Computed values

C₂₂H₁₈CuEr₂N₂O₁₈ in P1̄ / r2SCAN+rVV10 / copper 3d occupation number per atom: 9.2 / centroid of the occupied Cu 3d PDOS (E_VBM = 0): -2.12 eV / carbon 2p occupation number per atom: 2.3 / centroid of the occupied C 2p PDOS (E_VBM = 0): -5.51 eV / oxygen 2p occupation number per atom: 4.7 / centroid of the occupied O 2p PDOS (E_VBM = 0): -3.85 eV
cobalt arsenide (CoAs₂) in Pnnm, p-type carriers / r2SCAN + SOC (remark: The undoped crystal's own electrons and holes change the coefficient by 10 μV/K or more up to 10²¹ per cm³ at 300 K, up to 10²¹ at 600 K and up to 10²¹ at 900 K, and the second set's often at heavier doping and lower temperature too. Those values, of which some even have their sign reversed, hang on the overlap, and on giving electrons and holes the same relaxation time. r2SCAN can close a real gap. HSE06 gives these bands no gap) / thermoelectric power (TEP) at 900 K with doping of 1e+18 per cubic centimetre: -23 μV K⁻¹ / thermoelectric power (TEP) at 900 K with doping of 1e+19 per cubic centimetre: -23 μV K⁻¹ / thermoelectric power (TEP) at 900 K with doping of 1e+20 per cubic centimetre: -23 μV K⁻¹ / thermoelectric power (TEP) at 900 K with doping of 1e+21 per cubic centimetre: -25 μV K⁻¹
rhodium vanadium oxide (Rh₃VO₆) in R3 / r2SCAN+U (remark: the magnetic order is undecided) / max. atomic moment: 1.50 Bohr magnetons / saturation magnetisation μ_0M_s: 0.22 T / energy gain of the FM state over the most stable alternative spin configuration: 0.0 meV per magnetic atom
Hf(S₁₋ₓSeₓ)₂ (x = 0.3705) in P3̄m1, chemically disordered alloy / r2SCAN+rVV10 / formation energy per atom: -1.71 eV/atom
InₓGa₁₋ₓAs (x = 0.625)/InₓAl₁₋ₓP (x = 0.9375) heterojunction grown on InP(001) / HSE06 + SOC / conduction band offset (In₀.₉₃₇₅Al₀.₀₆₂₅P relative to In₀.₆₂₅Ga₀.₃₇₅As): 0.460 eV / valence band offset (In₀.₆₂₅Ga₀.₃₇₅As relative to In₀.₉₃₇₅Al₀.₀₆₂₅P): 0.487 eV / computed energy gap of In₀.₆₂₅Ga₀.₃₇₅As: 0.536 eV / computed energy gap of In₀.₉₃₇₅Al₀.₀₆₂₅P: 1.483 eV
melt-quenched amorphous Ge₃₅Te₃₅As₁₅Sn₁₅ / r2SCAN+rVV10 (remark: a learned potential made the glass; its conductivities tend to be high) / minimum thermal conductivity κ_min at 300 K from the Cahill model: 0.33 W/(m·K) / Cahill–Pohl κ_min in the high-temperature limit: 0.34 W/(m·K) / longitudinal sound velocity v_l: 2.77 km/s / v_T: 1.51 km/s
Ni(OH)₂ in Cm / r2SCAN+U / computed band gap: 3.82 eV; vs lab value: Ni(OH)2 (P-3m1): band gap = 3.5 eV (powder, UV-Vis diffuse reflectance edge)
Ca-La compound CaLa₅ in P6̄2m / DFT (r2SCAN) / La–La nearest-neighbor distance: 3.73 Å / shortest Ca–La bond length: 3.80 Å
α-ZrSi (210) in Pnma / RPBE / RPBE molecular adsorption energy of N₂: -0.34 eV
francisite-type YCu₃O₂(SeO₃)₂Cl / hybrid DFT (HSE06) / largest sphere-integrated Cu moment magnitude: 0.74 Bohr magnetons / largest sphere-integrated O moment magnitude: 0.20 Bohr magnetons
monoclinic HfO2 in P21/c, Ti on Hf's site next to interstitial O / hybrid DFT (HSE06) / (2+/+) defect level above the top of the valence band: 1.01 eV / (2+/+) defect level below the bottom of the conduction band: 4.68 eV / (+/0) defect level above the top of the valence band: 1.19 eV / (+/0) defect level below the bottom of the conduction band: 4.49 eV / (0/2-) defect level above the top of the valence band: 2.37 eV / (0/2-) defect level below the bottom of the conduction band: 3.32 eV
Ti₄V(PO₄)₆ in R3̄ / r2SCAN+U / fractional change in magnetic moment per fractional change in volume: -0.01 / bulk modulus: 112 GPa
zirconium rhodium arsenide (ZrRh₅As) in P4/mmm / DFT (r2SCAN) / zirconium 4d occupation number per atom: 2.9 / barycentre of the filled part of the Zr 4d band referenced to the Fermi energy: -2.66 eV / rhodium 4d occupation number per atom: 8.2 / barycentre of the filled part of the Rh 4d band referenced to the Fermi energy: -2.48 eV / arsenic 4s occupation number per atom: 1.5 / barycentre of the filled part of the As 4s band referenced to the Fermi energy: -12.50 eV
LaSb₃Te₆ in P2₁/m / r2SCAN+rVV10 / lanthanum 5d occupation number per atom: 2.0 / lanthanum 4f occupation number per atom: 0.2 / centroid of the occupied La 4f PDOS (E_VBM = 0): -1.52 eV / antimony 5s occupation number per atom: 1.9 / centroid of the occupied Sb 5s PDOS (E_VBM = 0): -9.00 eV / antimony 5p occupation number per atom: 2.7
amorphous Si60K21Ca19 oxide / r2SCAN+rVV10 (remark: a learned potential made the glass; the cells have voids; this method failed its lab check; its conductivities tend to be low) / Allen–Feldman κ at 600 K: 0.777 W/(m·K)
nickel gallium telluride (Ni₃Ga₂Te₂) in R3̄m / DFT (r2SCAN) / ω_p: 2.22 eV / v_F,rms: 2.94 ×10⁵ m/s / λ × ρ_0: 31.3 ×10⁻¹⁶ Ω m² / smallest principal plasma frequency: 2.03 eV / maximum plasma frequency: 2.57 eV / ρ_0λ along the best axis: 24.7 ×10⁻¹⁶ Ω m²
BiAlCl6 in R-3 / DFT-PBEsol / formation energy per atom: -1.24 eV/atom
beryllium oxide (BeO) in P4₂/mnm, Be-site Li (Li_Be), optimal growth conditions for forming the defect / r2SCAN with HSE06 band edges (remark: further charges may be stable) / formation energy at the VBM for charge state 0: 1.64 eV / formation energy at the VBM for charge state -1: 3.58 eV
SrZnPH in P4/nmm / DFT (r2SCAN) / electronic band gap at the r2SCAN level without SOC: 1.11 eV
bismuth ruthenium selenide (BiRuSe) in P2₁/c / DFT (r2SCAN) / one-dimensional r.m.s. amplitude of vibration of bismuth atoms at 298 K: 0.066 Å / one-dimensional r.m.s. amplitude of vibration of ruthenium atoms at 298 K: 0.058 Å / one-dimensional r.m.s. amplitude of vibration of selenium atoms at 298 K: 0.066 Å
vanadium manganese germanide (V₃Mn₄Ge) in Pmmm / DFT (r2SCAN) / ε_2 at 3 eV excluding the intraband (Drude) term: 20 / ε_2 at 5 eV excluding the intraband (Drude) term: 10
W-Ru compound WRu₃ in Pm3̄m / LAK / density of states within about 0.2 eV of the Fermi energy: 0.883 states/eV per atom / mean magnitude of the group velocity on the Fermi surface: 4.894 10⁵ m/s
Co-Ir compound Co₁₉Ir₅ in P3̄m1 / DFT (r2SCAN) / mass density: 12.13 g cm⁻³ / E_coh: 5.21 eV/atom / N(E_F): 0.74 per eV per atom
titanium zinc nitride (Ti₃ZnN) in P6₃/mmc / DFT-PBEsol / lowest optical phonon frequency at Γ (imaginary shown as negative): 127.8 cm-1 / basal-plane resistivity due to electron-phonon scattering at 300 K: 32.27 μΩ cm / phonon resistivity ρ_ph parallel to c at T = 300 K: 13.32 μΩ cm / electron-phonon interaction constant lambda: 0.139 / mean free path l_e of conduction electrons at 300 K: 11.50 nm